Simulation summary

At the r2SCAN level, CsCl-type InLa shows a volume of 31.0 Å³/atom.
At the PBE level, WGePt [Amm2, No. 38] shows a calculated Eg of 0.00 eV.
At the PBE level, Eu9O6N2Cl2 [R-3m, No. 166] shows an enthalpy of formation of -2.34 eV atom⁻¹.
Experiment gives unstrained CeO2 (cubic fluorite, Fm-3m) a highest zone-centre phonon of 462 cm⁻¹ (powder, Raman spectroscopy). At the r2SCAN level, ceria (cerium(IV) oxide) [Fm-3m, No. 225] ((001) plane strained biaxially by +1%) (remark: without LO-TO splitting) shows a highest phonon wavenumber at q = 0 (without LO–TO splitting) of 441 1/cm.